DFT results

GeSb2Te4 (R3m), isolated sheet, number of layers: 1 by LDA → cleavage energy Ecl 0.4 J m⁻²
CaEuH2Se (P3m1) by r2SCAN+rVV10 → magnetic moment per atom 1.4 μ_B/atom
BaPbGe2 (barium lead germanide) (C2/m) by PET-OMAD-S (machine-learned potential) → bulk elastic modulus 37 GPa
SnRu6Mo12Se24 (P1) by r2SCAN+rVV10 → average volume per atom 21 Å³ per atom
Si2B2ON4 (C2) by r2SCAN → magnetic moment per atom 0.0 μ_B/atom
U4CN3 (Pm-3m) by r2SCAN → average volume per atom 15 Å³ per atom
ordered Ga0.5Al0.5F2 (P4/mmm) by r2SCAN+D4 → density ρ 3.61 g/cm3, energy above the convex hull of competing phases 166 meV atom⁻¹
K2ZnSiO4 (Pc) by PBE → magnetic moment per atom 0.0 μ_B/atom
VTeSe, isolated sheet, parallel bilayer, Se-on-Te stacking by PBE (remark: doubtful) → DOS near EF (about ±0.2 eV) 0.347 states/eV per atom, spin polarization P close to the Fermi level -18.92 %
rock-salt ScAs (Fm-3m) by r2SCAN → DOS near EF (about ±0.2 eV) 0.108 states/eV per atom
RhTeCl (C2/m) by r2SCAN+D4 → min. optical phonon freq. (Γ point) 84 1/cm, frequency of the highest optical mode at the Γ point (LO–TO splitting included) 258 1/cm
rutile-type RuO2, -3% (001) biaxial strain by PBEsol → average volume per atom 10 Å³ per atom [measured: unstrained RuO2 (P42/mnm): volume 10.46 Å³/atom (diffraction)]
TiN (titanium nitride) by MEAM (force field) → average volume per atom 10 Å³ per atom [measured: volume 9.49 Å³/atom (diffraction)]
Cu3Au-type NaPb3 by r2SCAN → flat-surface solar absorptance 19 %, plasmonic quality factor −ε1/ε2 at 555 nm 2.11, optical reflectivity at a wavelength of 555 nm 84 %, daylight transmittance at a film thickness of 10 nm 21 %, reflectance contrast between polarisations at 555 nm 0 points, principal plasma energy ratio ħω_p,mid/ħω_p,max 1
Y4MgRh6Ge6 (yttrium magnesium rhodium germanide) (Im-3m) by r2SCAN → magnetic moment per atom 0.0 μ_B/atom
Pt2Si (platinum silicide) (I4/mmm), P = 1.5 GPa by SevenNet-l3i5 (machine-learned potential) (remark: doubtful: this method may have relaxed the cell to another structure than the given one) → lowest zone-center optical phonon frequency (negative if imaginary) 129.9 1/cm
SrCu3Mn4O12 (strontium copper manganese oxide) (Im-3) by r2SCAN → density ρ 6.08 g/cm3, energy above the convex hull of competing phases 2 meV atom⁻¹, cohesive energy per atom 4.81 eV per atom
L11 PtCu (R-3m) by WC → average volume per atom 13 Å³ per atom
β-Sn (I4_1/amd) by GFN1-xTB (tight binding) → lowest zone-center optical phonon frequency (negative if imaginary) -54.48 1/cm
SrSn2As2 (strontium tin arsenide) (P-3m1) by r2SCAN → magnetic moment per atom 0.0 μ_B/atom
Zr2Pb2AsS2 (P-3m1) by r2SCAN+rVV10 → heat of formation -1.1 eV per atom
Na-Ca-Bi compound Na4CaBi2 (R-3m) by r2SCAN+rVV10 → average volume per atom 30 Å³ per atom
fluorite-type SrCl2 (Fm-3m) by PBEsol → lowest zone-center optical phonon frequency (negative if imaginary) 141.3 1/cm, average lattice thermal conductivity at 300 K 2.814 W/m-K, average lattice thermal conductivity of the isotopically pure crystal at 300 K 2.835 W/m-K [measured: thermal conductivity 2.3 W/(m K) (300 K)]
HgAl2Se4 (mercury aluminum selenide) (I-42m) by r2SCAN → density ρ 5.24 g/cm3, energy above the convex hull of competing phases 19 meV atom⁻¹, cohesive energy per atom 3.35 eV per atom [measured: HgAl2Se4 (spinel, Fd-3m): density 6.06 g/cm³ (metastable high-pressure phase, X-ray density)]
Ca2Bi2TeCl5 (R3m) by r2SCAN+rVV10 → magnetic moment per atom 0.0 μ_B/atom
GaAlO3 (gallium aluminum oxide) (R3m), +1% (0001) biaxial strain by rev-vdW-DF2 → lowest zone-center optical phonon frequency (negative if imaginary) 132.4 1/cm
Sc-Zn compound ScZn2 (P6/mmm) by PBE → density ρ 5.55 g/cm3, energy above the convex hull of competing phases -31 meV atom⁻¹, cohesive energy per atom 2.49 eV per atom, density of states at the Fermi level 0.73 per eV per atom
Ba2TmTaO6 (barium thulium tantalum oxide) (I4/m) by r2SCAN → heat of formation -3.5 eV per atom
H4Si6CO12 (R-3m) by r2SCAN → density ρ 1.58 g/cm3, energy above the convex hull of competing phases 16 meV atom⁻¹, cohesive energy per atom 5.84 eV per atom
δ-HfN, under uniaxial strain of +1.6% in the [110] direction, other dimensions fixed by r2SCAN → lowest zone-center optical phonon frequency (negative if imaginary) 468.4 1/cm
hcp Li (P63/mmc) by PBEsol → DOS near EF (about ±0.2 eV) 0.493 states/eV per atom, mean magnitude of the group velocity on the Fermi surface 7.626 10⁵ m/s, modulus of rigidity (Hill average) 4.73 GPa, polycrystalline Young's modulus (Hill) 12.72 GPa, elastic tensor component C11 21.19 GPa, elastic tensor component C12 15.50 GPa [measured: Li (bcc, Im-3m): shear modulus 4.3 GPa, Young's modulus 11.47 GPa (83 K)]
ZrMn2Si2 (I4/mmm) by PBE → density ρ 5.91 g/cm3, energy above the convex hull of competing phases -13 meV atom⁻¹, cohesive energy per atom 5.24 eV per atom, density of states at the Fermi level 0.42 per eV per atom